Computed values

* wollastonite (CaSiO3) (P-1, No. 2): r²SCAN+U ΔSCF, scaled to measurement estimated energy of Ce³⁺'s lowest 4f-5d absorption 3.68 eV
* monoclinic CaGe4O9 (C2, No. 5): PBEsol ΔSCF, scaled to measurement estimated energy of Ce³⁺'s lowest 4f-5d absorption 3.57 eV
* tetragonal La2SiON2Cl2 (I-4, No. 82): r²SCAN+U ΔSCF, scaled to measurement estimated energy of Ce³⁺'s lowest 4f-5d absorption 3.16 eV
* witherite (BaCO3) (Pnma, No. 62): r²SCAN+U ΔSCF, scaled to measurement estimated energy of Ce³⁺'s lowest 4f-5d absorption 3.68 eV
* Rb2CaH4 (I4/mmm): r²SCAN+U ΔSCF, scaled to measurement estimated energy of Ce³⁺'s lowest 4f-5d absorption 2.19 eV
* Ba2CaGa2N4 (Pnna): r²SCAN+U ΔSCF, scaled to measurement estimated energy of Ce³⁺'s lowest 4f-5d absorption 2.36 eV
* hexagonal RbSrCO3F (P-6m2, No. 187): r²SCAN+U ΔSCF, scaled to measurement estimated energy of Ce³⁺'s lowest 4f-5d absorption 3.87 eV